[HSE06 hybrid DFT] Na3LaAc2Te6 (#12): calculated direct band gap = 2.30 eV, calculated fundamental gap including spin–orbit effects = 1.91 eV, calculated min. direct gap (incl. SOC) = 2.07 eV
[r2SCAN meta-GGA] Ca3Al3NbSi2O14 (P321): calculated direct band gap = 4.54 eV
[HSE06 hybrid DFT] KNa3Ca2Si2S8 (#3): calculated direct band gap = 4.18 eV, crystal density = 2.27 g/cm3, energy relative to competing phases = 26 meV atom⁻¹
[HSE06 hybrid DFT] CuMgPdO4 (Imma): calculated direct band gap = 2.39 eV
[HSE06 hybrid DFT] La2ZnRhO6 (R-3): calculated direct band gap = 1.40 eV
[GW (G0W0 from r²SCAN)] Sr3Al2WO9 (P-3m1): calculated direct band gap = 4.44 eV, quasiparticle weight at the valence band maximum = 0.78, quasiparticle renormalization factor Z at the CBM = 0.80, calculated fundamental gap including spin–orbit effects = 4.21 eV, calculated min. direct gap (incl. SOC) = 4.33 eV
[HSE06 hybrid DFT] C7H13FeNO9 (#2): calculated direct band gap = 1.91 eV
[r²SCAN+rVV10] MnScInSe3 (#11): calculated direct band gap = 1.28 eV
[HSE06 hybrid DFT] LaTbS3 (#62) (remark: 4f levels left out): calculated direct band gap = 1.61 eV
[GW (G0W0 from r²SCAN)] Zn2TeSe (P-4m2): calculated direct band gap = 2.29 eV, quasiparticle weight at the valence band maximum = 0.78, quasiparticle renormalization factor Z at the CBM = 0.80, calculated fundamental gap including spin–orbit effects = 2.06 eV, calculated min. direct gap (incl. SOC) = 2.06 eV [observed: ZnSe0.5Te0.5 (alloy, F-43m): band gap = 2.12 eV, band gap = 2.3 eV]
[r²SCAN+U+rVV10] Cu2CoSbO5 (#14): calculated direct band gap = 0.37 eV
[HSE06 hybrid DFT] Na3Am2(BO3)3 (#38): calculated direct band gap = 3.13 eV
[GW (G0W0 from r²SCAN)] yttrium oxycarbonate (Y2O2(CO3)) (#63): calculated direct band gap = 6.97 eV, quasiparticle weight at the valence band maximum = 0.79, quasiparticle renormalization factor Z at the CBM = 0.84, calculated fundamental gap including spin–orbit effects = 6.97 eV, calculated min. direct gap (incl. SOC) = 6.97 eV
[r²SCAN+U] Cd2Mn3O8 (#12): calculated direct band gap = 1.84 eV, calculated fundamental gap including spin–orbit effects = 1.80 eV
[GW (G0W0 from r²SCAN)] BeGeN2 (Pna21): calculated direct band gap = 5.53 eV, quasiparticle weight at the valence band maximum = 0.80, quasiparticle renormalization factor Z at the CBM = 0.82, calculated fundamental gap including spin–orbit effects = 5.53 eV, calculated min. direct gap (incl. SOC) = 5.53 eV [observed: BeGeN2 (Pmc21): band gap = 4.9 eV (powder, diffuse reflectance)]
[HSE06 hybrid DFT] Hf3GeO8 (#121): calculated direct band gap = 6.57 eV
[r²SCAN+U] Ni3CoO4 (Cmmm): calculated direct band gap = 3.27 eV
[HSE06 hybrid DFT] K3CmSi2O7 (P63/mmc): calculated direct band gap = 4.77 eV, calculated fundamental gap including spin–orbit effects = 4.08 eV
[r²SCAN+rVV10] NdScCl3 (#12) (remark: 4f levels left out): calculated direct band gap = 0.81 eV
[HSE06 hybrid DFT] BaFe(AsO4)2 (#12): calculated direct band gap = 1.73 eV
[HSE06 hybrid DFT] FrCuAm2S4 (#63): calculated direct band gap = 0.64 eV
[HSE06 hybrid DFT] Cs2(H3PO4)(SeO4) (#14): calculated direct band gap = 6.51 eV, calculated fundamental gap including spin–orbit effects = 6.50 eV
[HSE06 hybrid DFT] La3AlO6 (#36): calculated direct band gap = 5.85 eV, calculated fundamental gap including spin–orbit effects = 5.80 eV
[HSE06 hybrid DFT] Rb2Cu2MnCl6 (C2/m): calculated direct band gap = 3.56 eV
[HSE06 hybrid DFT] Si13As9 (P2/m): calculated direct band gap = 1.61 eV
[r2SCAN meta-GGA] MgIn2S4 (Pnma): calculated direct band gap = 2.24 eV
[HSE06 hybrid DFT] C10H14Cd2Cl4CuN4O8 (#2): calculated direct band gap = 3.90 eV
[HSE06 hybrid DFT] RaMn(SO4)2 (#12): calculated direct band gap = 5.86 eV, calculated fundamental gap including spin–orbit effects = 5.69 eV
[HSE06 hybrid DFT] Rb2MoCl2F4 (#12): calculated direct band gap = 2.61 eV
[HSE06 hybrid DFT] RbFeCl3·2H2O (Pcca): calculated direct band gap = 4.06 eV
[HSE06 hybrid DFT] AgNpO2(SeO3) (P-1): calculated direct band gap = 3.85 eV
[r²SCAN+U] ordered W0.5Mo0.5O2 (#65): calculated direct band gap = 0.50 eV, calculated fundamental gap including spin–orbit effects = 0.42 eV